First-principles data

* Cu3Sn (P6_3/mmc): OFR2 (remark: doubtful) electronic density of states near the Fermi level (within about 0.2 eV) 0.290 states/eV per atom
* Si5C3 (R3m): r2SCAN meta-GGA electronic density of states near the Fermi level (within about 0.2 eV) 0.151 states/eV per atom
* Ca6AuSb2 (P-62m), (10-10) facet, 14.2 Å film: r2SCAN+SOC (remark: doubtful: the k-mesh, or the interpolation on it, may be too coarse) electronic density of states near the Fermi level (within about 0.2 eV) 0.307 states/eV per atom
* Ti3Te4 (C2/m), (110) facet, 10.7 Å film: MVS electronic density of states near the Fermi level (within about 0.2 eV) 0.751 states/eV per atom
* α-NbPd3, -1.5% biaxial strain in the (110) plane, other dimensions held: optB86b-vdW electronic density of states near the Fermi level (within about 0.2 eV) 0.477 states/eV per atom, mean magnitude of the group velocity on the Fermi surface 4.566 10⁵ m/s, energy difference ΔE with respect to the unstrained lattice 11.46 meV/atom, mean in-plane stress σ∥ (positive = tensile) -8.227 GPa
* HfNbN2 (Pmma): vdW-DF-cx electronic density of states near the Fermi level (within about 0.2 eV) 0.435 states/eV per atom
* fluorite-type PtAl2 (Fm-3m), +1.12% shear strain between [001] and [110]: HSE06 hybrid DFT electronic density of states near the Fermi level (within about 0.2 eV) 0.336 states/eV per atom, mean magnitude of the group velocity on the Fermi surface 11.73 10⁵ m/s, energy difference ΔE with respect to the unstrained lattice 0.513 meV/atom, σ_shear 0.809 GPa
* W2Ru5Cu (Amm2): r2SCAN+rVV10 electronic density of states near the Fermi level (within about 0.2 eV) 0.745 states/eV per atom
* Ti2GaGe3 (Amm2): OFR2 electronic density of states near the Fermi level (within about 0.2 eV) 0.329 states/eV per atom
* V4Pd5 (I4/mmm), (001) facet, 7.4 Å film: r2SCAN+SOC electronic density of states near the Fermi level (within about 0.2 eV) 0.870 states/eV per atom
* ordered Cd2PdGa0.5Al0.5 (P-6m2), on the lattice of Mg4Pd2GaAl: DFT (PBEsol) electronic density of states near the Fermi level (within about 0.2 eV) 0.225 states/eV per atom
* NiAs-type CoS (P63/mmc), (10-10) surface, 14.3 Å film: r2SCAN meta-GGA electronic density of states near the Fermi level (within about 0.2 eV) 0.694 states/eV per atom
* Hf2Ta3Bi4 (Cm): r2SCAN meta-GGA electronic density of states near the Fermi level (within about 0.2 eV) 0.575 states/eV per atom
* Ti3WAl2 (P4/mmm): r2SCAN-L electronic density of states near the Fermi level (within about 0.2 eV) 0.645 states/eV per atom
* Co (Fm-3m), -3% uniaxial strain along [001], other dimensions held: MGGAC electronic density of states near the Fermi level (within about 0.2 eV) 0.573 states/eV per atom, mean magnitude of the group velocity on the Fermi surface 5.590 10⁵ m/s, electron spin polarization in an energy window around EF -57.25 %, largest local magnetic moment (spin contribution) 1.856 Bohr magnetons [measured: Co (cubic close-packed (fcc), nanocrystalline, Fm-3m): ordered moment 1.8 μB (film, 21.6 nm, for Co, 300 K, SQUID magnetometry)]
* CoPt7 (Fm-3m): DFT (PBEsol) (remark: doubtful) electronic density of states near the Fermi level (within about 0.2 eV) 1.446 states/eV per atom, electron spin polarization in an energy window around EF -33.48 %
* ordered Al0.5Ga0.5 (R-3m), -1.5% biaxial strain in the (0001) plane: DFT (PBEsol) electronic density of states near the Fermi level (within about 0.2 eV) 0.402 states/eV per atom, mean magnitude of the group velocity on the Fermi surface 13.94 10⁵ m/s
* Pb6S5 (C2/m), (110) surface, 5.9 Å film: DFT-LDA (remark: doubtful: the average over energy may be far from the value at the Fermi level itself, and can even change the other way) electronic density of states near the Fermi level (within about 0.2 eV) 0.359 states/eV per atom
* ZrSSe (P-3m1), on the lattice of PtSSe: vdW-DF3-opt2 electronic density of states near the Fermi level (within about 0.2 eV) 0.156 states/eV per atom
* Ta2WSi6 (C222): rev-vdW-DF2 electronic density of states near the Fermi level (within about 0.2 eV) 0.271 states/eV per atom
* NbMnFe (Imma), -1% uniaxial strain along [100]: r2SCAN meta-GGA electronic density of states near the Fermi level (within about 0.2 eV) 1.204 states/eV per atom, energy difference ΔE with respect to the unstrained lattice 1.140 meV/atom, stress along the uniaxial loading direction (positive for tension) -2.834 GPa
* AuGaSn (F-43m): DFT (PBEsol) electronic density of states near the Fermi level (within about 0.2 eV) 0.339 states/eV per atom, mean magnitude of the group velocity on the Fermi surface 10.62 10⁵ m/s, G_Hill 13.01 GPa, E_VRH 37.04 GPa, C11 99.09 GPa, C12 71.75 GPa
* TiN (R3m): SCAN electronic density of states near the Fermi level (within about 0.2 eV) 0.172 states/eV per atom, mean magnitude of the group velocity on the Fermi surface 2.751 10⁵ m/s, energy relative to the rock-salt phase 96.94 meV/atom
* IrAl3 (P-3m1): M06-SX electronic density of states near the Fermi level (within about 0.2 eV) 0.301 states/eV per atom